First-principles data

half-Heusler TiCoSb (F-43m) / GW (G₀W₀@r2SCAN) / calculated minimum direct energy gap: 1.89 eV / VBM quasiparticle weight Z: 0.69 / bandgap calculated with spin–orbit coupling (SOC): 1.31 eV / calculated smallest direct gap including spin–orbit coupling (SOC): 1.88 eV
Cs2TlTiOF5 (I4mm) / DFT-HSE06 / calculated minimum direct energy gap: 5.08 eV / bandgap calculated with spin–orbit coupling (SOC): 5.04 eV / calculated smallest direct gap including spin–orbit coupling (SOC): 5.04 eV
Ge2Sb2S7 (Fdd2) / DFT-HSE06 / calculated minimum direct energy gap: 3.24 eV
(C10H6)(C8H4N2) (P-1) / r2SCAN+rVV10 / calculated minimum direct energy gap: 2.74 eV
actinium aluminum fluoride AcAlF6 (R-3m) / DFT-HSE06 / calculated minimum direct energy gap: 9.85 eV / bandgap calculated with spin–orbit coupling (SOC): 9.86 eV / calculated smallest direct gap including spin–orbit coupling (SOC): 9.86 eV
cesium strontium iodide CsSr2I5 (Cmcm) / HSEsol / calculated minimum direct energy gap: 4.87 eV / bandgap calculated with spin–orbit coupling (SOC): 4.44 eV / density: 4.16 g/cm³ / decomposition energy (negative if stable): 19 meV atom⁻¹
barium lanthanum zinc sulfide BaLa2ZnS5 (I4/mcm) / DFT-HSE06 / calculated minimum direct energy gap: 2.29 eV / bandgap calculated with spin–orbit coupling (SOC): 2.28 eV
scheelite-type CaMoO4 (I41/a) / DFT-HSE06 / calculated minimum direct energy gap: 5.07 eV / bandgap calculated with spin–orbit coupling (SOC): 5.06 eV / density: 4.22 g/cm³ / decomposition energy (negative if stable): -148 meV atom⁻¹ [expt.: band gap 4.5 eV (tetragonal scheelite, single crystal, optical absorption), band gap 4.76 eV (single crystal, optical absorption edge), density 4.34 g/cm³ (powellite)]
CdTl2GePo4 (I-42m) / DFT-HSE06 / calculated minimum direct energy gap: 0.31 eV / bandgap calculated with spin–orbit coupling (SOC): 0.00 eV
Na2CaMnCl6 (R3) / r2SCAN+U+rVV10 / calculated minimum direct energy gap: 5.21 eV
vanadium oxide V2O5 (Cmcm) / DFT-HSE06 / calculated minimum direct energy gap: 3.95 eV / bandgap calculated with spin–orbit coupling (SOC): 3.70 eV [expt.: V2O5 (Pmmn): smallest direct gap 2.3 eV (powder, diffuse reflectance), band gap 2.3 eV]
CrPSe4 (C2/m) / DFT-HSE06 / calculated minimum direct energy gap: 1.27 eV